DFT results

At the r²SCAN level, InPtBa3 [No. 12] shows a volume of 43.1 Å³ per atom.
According to r2SCAN+D4, In2Na2OSe3 [No. 5] has a volume of 25.2 Å³ per atom.
According to r²SCAN, Ta5V [Cmmm] has a volume of 17.5 Å³ per atom.
At the r²SCAN level, ZnIrNbMg [No. 216] shows a volume of 15.3 Å³ per atom.
Experimentally, unstrained WB (I41/amd) has a volume of 10.27 Å³/atom (diffraction). According to TM, beta-WB [Cmcm] (+1% uniaxial strain along [001]) has a volume of 10.4 Å³ per atom.
According to r²SCAN, the random-alloy phase of Ta0.75V1.25O5 [No. 15] has a volume of 10.9 Å³ per atom.
According to PBEsol, BiPbPO6 [No. 149] has a volume of 13.6 Å³ per atom.
According to r²SCAN, CoTi2Si2 [No. 12] has a volume of 13.8 Å³ per atom.
At the r2SCAN+U level, U3K4Si4O17 [No. 12] shows a volume of 17.1 Å³ per atom.
According to r²SCAN, K4OsO6 [R-3c] has a volume of 16.9 Å³ per atom.
According to r²SCAN, Pd3Sr [No. 166] has a volume of 19.3 Å³ per atom.
At the r2SCAN+rVV10 level, BiLa2Tl3Se6 [No. 12] shows a volume of 31.0 Å³ per atom.
According to r²SCAN, NiCu2S2 [No. 113] has a volume of 14.7 Å³ per atom.
At the r²SCAN level, AlSc3N4 [No. 215] shows a volume of 13.4 Å³ per atom.
According to HSE06, V3Ta2 [No. 69] (at 4 GPa) has a volume of 14.9 Å³ per atom.
At the vdW-DF3-opt2 level, 3R-NbS2 [R3m] shows a volume of 19.1 Å³ per atom.